First-principles data

cubic GdMg3 intermetallic (Pm-3m, no. 221) by r²SCAN → net spin moment 0.0 μ_B/atom
wurtzite boron phosphide by LDA → direction-averaged hole mass m_h (harmonic mean) 0.371 m_e
CsYZn2Se4 (P-3m1), (0001) surface, another cut by r2SCAN+rVV10 (remark: may be polar) → surface formation energy 1.2 J m⁻²
orthorhombic BaCl2 (Pnma), (001) surface, 4.7 Å film by PBE0@PBE → surface electron affinity (EA) 1.3 eV
orthorhombic Ge2 O7 Sr1 Zn2 (Cmcm, no. 63) by r²SCAN → density 4.57 g/cm3, signed distance to the hull of all other phases (positive above) 14 meV per atom, cohesive energy 4.76 eV per atom
monoclinic radium bismuth fluoride Ra2BiF7 (Cm, no. 8) by r²SCAN → optical dielectric constant 2.58, frequency of the softest optical mode at the Brillouin-zone center 38 1/cm, maximum phonon frequency ω_max at Γ (with NAC) 473 1/cm, average polar-mode frequency ⟨ω⟩ 112 1/cm
Pd (Fm-3m), at 8 GPa by GGA-PBE → C44 79.33 GPa, Hill-averaged Poisson ratio 0.384, v_L (polycrystal) 4.865 km/s, polycrystalline transverse sound velocity 2.112 km/s, θ_D from the mean sound velocity 289.6 K [observed: Pd (Fm-3m) at ambient pressure: C44 = 71 GPa (single crystal), longitudinal speed of sound = 4.68 km/s (polycrystal), Debye temperature = 273 K; Pd (fcc, Fm-3m) at ambient pressure: Poisson's ratio = 0.39 (298 K, annealed), transverse speed of sound = 1900 m/s]
orthorhombic radium strontium hafnium oxide RaSrHf2O6 (Cmcm, no. 63) by r2SCAN, of the electrons alone, at long wavelengths → n 2.061, linear birefringence 0.007
cubic rubidium sodium cobalt chloride Rb2NaCoCl6 (Fm-3m, no. 225) by GGA-PBE → density 2.97 g/cm3, signed distance to the hull of all other phases (positive above) 8 meV per atom, cohesive energy 3.04 eV per atom
hexagonal ScAuGa intermetallic (P-62m, no. 189) by r²SCAN → B_0 116 GPa
hexagonal calcium tantalum boride CaTaB4 (P6/mmm, no. 191) by PBE, for its lowest face → surface formation energy per unit area 1.51 J m⁻², WF 3.14 eV
tetragonal strontium palladium phosphide SrPd2P2 (I4/mmm, no. 139) by optB88-vdW → D(E) averaged from about 0.2 eV below to about 0.2 eV above E_F 0.388 states/eV per atom
tetragonal LuZn2Ga2 intermetallic (I4/mmm, no. 139), without spin polarization by r²SCAN → volume 17 A^3/atom
trigonal lithium silver hydride Li3AgH2 (P-3m1, no. 164) by r²SCAN → plasma energy (minimum over polarisation directions) 2.03 eV, solar-weighted absorptance of a planar surface 43 %, principal plasma energy ratio ħω_p,mid/ħω_p,max 1
tetragonal Ca1 Ge2 Mg1 N4 (I-4, no. 82) by r²SCAN → conduction-band effective mass 0.27 m_e
triclinic C20 F5 O2 Sb3 (P1, no. 1) by r²SCAN → volume 14 A^3/atom
rhombohedral scandium chloride (R-3, no. 148) by r2SCAN+rVV10 → density 2.46 g/cm3, signed distance to the hull of all other phases (positive above) -741 meV per atom, cohesive energy 4.55 eV per atom [observed: density = 2.39 g/cm³ (D0_5 type), cohesive energy = 4.45 eV per atom (heats of formation)]
SnCdTe2 (R-3m), +1.12% shear strain between [0001] and [11-20] by GGA-PBEsol → mean nearest-neighbour distance 3.030 angstrom, shortest Sn nearest-neighbour distance 3.110 angstrom, largest Sn–ligand distance in the first coordination shell 3.129 angstrom
NiAu3 (C2/m) by LDA → cell length a 4.854 angstrom, b-axis length 2.817 angstrom, c lattice constant 8.977 angstrom, density 17.88 g/cm3, mean nearest-neighbour distance 2.643 angstrom, mean separation ⟨d⟩ between gold and its 12 closest neighbors 2.800 angstrom
rock-salt cesium hydride (Fm-3m, no. 225) by LDA → direction-averaged hole mass m_h (harmonic mean) 0.528 m_e, G_VRH 8.00 GPa, E_VRH 19.64 GPa, C11 34.07 GPa, C12 1.00 GPa, C44 4.69 GPa
trigonal silver hexacyanocobaltate (P-31m, no. 162) by r2SCAN, of the electrons alone, at long wavelengths → n 1.803, linear birefringence 0.138
monoclinic cadmium iodide CdI (C2/m, no. 12) by r2SCAN+D4 → density 5.08 g/cm3, signed distance to the hull of all other phases (positive above) 55 meV per atom
Sb (Cmce) by r2SCAN+rVV10 → calculated bandgap 0.0 eV [observed: Sb (amorphous): band gap = 0.1 eV]
AlB2-type lutetium diboride by GGA-PBEsol → volume 11 A^3/atom [observed: volume = 11.26 Å³/atom (diffraction)]